Calculated properties

formula; symmetry; system; functional; remark; result; measured
GeMoSi; Fdd2; -; SCAN; doubtful; density of states within about 0.2 eV of the Fermi level 0.203 states/eV per atom; -
CHfN₃V₃; P4mm; cell parameters taken from Ti₃HfCN₃; DFT-r2SCAN; doubtful; "density of states within about 0.2 eV of the Fermi level 0.458 states/eV per atom; spin polarisation near the Fermi level 38.05 %; largest spin moment on one atom 1.671 μB"; -
LaAl2Ge2; P-3m1; +1% uniaxial strain along [0001]; AM05; -; "density of states within about 0.2 eV of the Fermi level 0.364 states/eV per atom; energy relative to the unstrained cell 0.675 meV/atom; uniaxial stress, positive in tension 0.800 GPa"; -
Ta2WN3; P-62m; -; DFT-PBE; -; density of states within about 0.2 eV of the Fermi level 0.494 states/eV per atom; -
Cu₂HfTa; P-6m2; -; LDA (VWN); -; "density of states within about 0.2 eV of the Fermi level 0.822 states/eV per atom; mean Fermi velocity 2.886 10⁵ m/s"; -
rock-salt NTi; -; under biaxial strain of +0.5% in the (110) plane; DFT-PBE; -; "density of states within about 0.2 eV of the Fermi level 0.436 states/eV per atom; mean Fermi velocity 6.836 10⁵ m/s; Drude plasma energy (mean over directions) 7.556 eV; resistivity times mean free path, ρλ (mean over directions) 6.150 10⁻¹⁶ Ω m²; energy relative to the unstrained cell 0.733 meV/atom; mean in-plane stress, positive in tension 2.830 GPa"; unstrained NTi (Fm-3m): plasma energy 7 eV
Mo2CGe; P-6m2; -; DFT-r2SCAN; -; "density of states within about 0.2 eV of the Fermi level 0.370 states/eV per atom; mean Fermi velocity 4.629 10⁵ m/s; shear modulus (Hill average) 151.3 GPa; Young's modulus (Hill average) 379.2 GPa; elastic constant C11 401.2 GPa; elastic constant C12 160.2 GPa"; -
CaPd2Si2; I4/mmm; -; DFT-r2SCAN; -; "density of states within about 0.2 eV of the Fermi level 0.496 states/eV per atom; Drude plasma energy (mean over directions) 5.414 eV; Drude plasma energy (in the basal plane) 5.320 eV; Drude plasma energy (along c) 5.596 eV; resistivity times mean free path, ρλ (mean over directions) 10.83 10⁻¹⁶ Ω m²; resistivity times mean free path, ρλ (in the basal plane) 10.52 10⁻¹⁶ Ω m²"; -
D022 Ga₃Ta; -; -; DFT-PBE; -; density of states within about 0.2 eV of the Fermi level 0.189 states/eV per atom; -
full-Heusler AlAu₂Sc; -; -; MS2; -; "density of states within about 0.2 eV of the Fermi level 0.426 states/eV per atom; mean Fermi velocity 7.339 10⁵ m/s"; -
NiZn; R-3m; C2/m starting geometry; DFT-PBEsol; -; "density of states within about 0.2 eV of the Fermi level 0.768 states/eV per atom; mean Fermi velocity 4.120 10⁵ m/s"; -
A15 SnTa₃; -; -; WC; -; density of states within about 0.2 eV of the Fermi level 1.171 states/eV per atom; -
AlNTi₂ MAX phase; -; under biaxial strain of +2.4% in the (0001) plane, other dimensions fixed; WC; -; "density of states within about 0.2 eV of the Fermi level 0.494 states/eV per atom; energy relative to the unstrained cell 17.03 meV/atom; mean in-plane stress, positive in tension 8.617 GPa"; -
Ag₃Al; Fm-3m; -; PBE+SOC; -; "density of states within about 0.2 eV of the Fermi level 0.254 states/eV per atom; mean Fermi velocity 13.58 10⁵ m/s"; -
bcc Nb; -; at 2 GPa; DFT-r2SCAN; -; "density of states within about 0.2 eV of the Fermi level 1.463 states/eV per atom; mean Fermi velocity 5.828 10⁵ m/s"; -
NiRu; R-3m; -; DFT-PBE; -; "density of states within about 0.2 eV of the Fermi level 1.310 states/eV per atom; mean Fermi velocity 3.705 10⁵ m/s; Drude plasma energy (mean over directions) 7.546 eV; Drude plasma energy (in the basal plane) 7.892 eV; Drude plasma energy (along c) 6.802 eV; resistivity times mean free path, ρλ (mean over directions) 4.617 10⁻¹⁶ Ω m²"; -
rock-salt ScAs; Fm-3m; -; DFT-PBEsol; -; "density of states within about 0.2 eV of the Fermi level 0.138 states/eV per atom; shear modulus (Hill average) 58.33 GPa; Young's modulus (Hill average) 144.8 GPa; elastic constant C11 215.2 GPa; elastic constant C12 32.06 GPa; elastic constant C44 42.79 GPa"; -
LaRhGe3; I4mm; -; DFT-PBEsol; -; "density of states within about 0.2 eV of the Fermi level 0.330 states/eV per atom; Drude plasma energy (mean over directions) 3.919 eV; Drude plasma energy (in the basal plane) 3.905 eV; Drude plasma energy (along c) 3.948 eV; resistivity times mean free path, ρλ (mean over directions) 19.62 10⁻¹⁶ Ω m²; resistivity times mean free path, ρλ (in the basal plane) 20.17 10⁻¹⁶ Ω m²"; -
kotulskite (PdTe); P6₃/mmc; under biaxial strain of +1.5% in the (0001) plane, other dimensions fixed; WC; -; "density of states within about 0.2 eV of the Fermi level 0.519 states/eV per atom; mean Fermi velocity 5.765 10⁵ m/s"; -
TiNbMoAl; F-43m; on the lattice of TiNbMoRu; DFT-PBE; doubtful; density of states within about 0.2 eV of the Fermi level 0.354 states/eV per atom; -
alpha-Ti; P6₃/mmc; -; DFT-PBE; -; "density of states within about 0.2 eV of the Fermi level 1.089 states/eV per atom; mean Fermi velocity 2.722 10⁵ m/s; shear modulus (Hill average) 45.18 GPa; Young's modulus (Hill average) 119.7 GPa; elastic constant C11 173.3 GPa; elastic constant C12 88.61 GPa"; shear modulus 43.4 GPa (single crystal, Hill average of measured single-crystal constants), Young's modulus 116 GPa (hcp, 293 K), C11 162.4 GPa (single crystal, 300 K), C12 92 GPa (α, hexagonal close-packed, single crystal, 298 K, adiabatic)
A15 Nb3Ga; Pm-3n; -; DFT-PBEsol; -; density of states within about 0.2 eV of the Fermi level 1.491 states/eV per atom; -
HfTiSi2; P4/mmm; -; DFT-PBEsol; -; "density of states within about 0.2 eV of the Fermi level 0.277 states/eV per atom; mean Fermi velocity 3.267 10⁵ m/s; Drude plasma energy (mean over directions) 2.319 eV; Drude plasma energy (in the basal plane) 2.278 eV; Drude plasma energy (along c) 2.398 eV; resistivity times mean free path, ρλ (mean over directions) 36.16 10⁻¹⁶ Ω m²"; -
Cu₂NiRu; P4/mmm; -; DFT-PBE; -; "density of states within about 0.2 eV of the Fermi level 1.448 states/eV per atom; spin polarisation near the Fermi level -44.30 %; largest spin moment on one atom 0.803 μB; Drude plasma energy (mean over directions) 4.571 eV; Drude plasma energy (in the basal plane) 4.812 eV; Drude plasma energy (along c) 4.044 eV"; -
Ti2HfCN2; I4/mmm; -; DFT (LDA); -; density of states within about 0.2 eV of the Fermi level 0.356 states/eV per atom; -
LiMgPdSn; F-43m; -; DFT-PBEsol; -; "density of states within about 0.2 eV of the Fermi level 0.267 states/eV per atom; mean Fermi velocity 9.768 10⁵ m/s; shear modulus (Hill average) 41.64 GPa; Young's modulus (Hill average) 107.1 GPa; elastic constant C11 108.9 GPa; elastic constant C12 70.78 GPa"; -
ScSe; Fm-3m; cell parameters taken from LaSe; rev-vdW-DF2; -; "density of states within about 0.2 eV of the Fermi level 1.152 states/eV per atom; mean Fermi velocity 3.850 10⁵ m/s"; -
rutile O₂Rh; -; cell parameters taken from IrO₂; DFT-PBEsol; -; "density of states within about 0.2 eV of the Fermi level 0.620 states/eV per atom; Drude plasma energy (mean over directions) 3.651 eV; Drude plasma energy (in the basal plane) 3.783 eV; Drude plasma energy (along c) 3.372 eV; resistivity times mean free path, ρλ (mean over directions) 11.23 10⁻¹⁶ Ω m²; resistivity times mean free path, ρλ (in the basal plane) 10.97 10⁻¹⁶ Ω m²"; -
Hf2ZrC2N; P3m1; -; DFT-PBEsol; -; "density of states within about 0.2 eV of the Fermi level 0.166 states/eV per atom; shear modulus (Hill average) 195.1 GPa; Young's modulus (Hill average) 466.1 GPa; elastic constant C11 510.4 GPa; elastic constant C12 122.7 GPa; elastic constant C13 133.7 GPa"; -
HfMoN₄Nb₂; Pmm2; -; DFT-PBEsol; -; density of states within about 0.2 eV of the Fermi level 0.185 states/eV per atom; -
Cu₂MoTi; P4mm; -; LDA (VWN); -; "density of states within about 0.2 eV of the Fermi level 1.052 states/eV per atom; mean Fermi velocity 2.157 10⁵ m/s"; -
NTiW; P3m1; cell parameters taken from TiWC; DFT-PBE; -; "density of states within about 0.2 eV of the Fermi level 0.466 states/eV per atom; mean Fermi velocity 5.026 10⁵ m/s"; -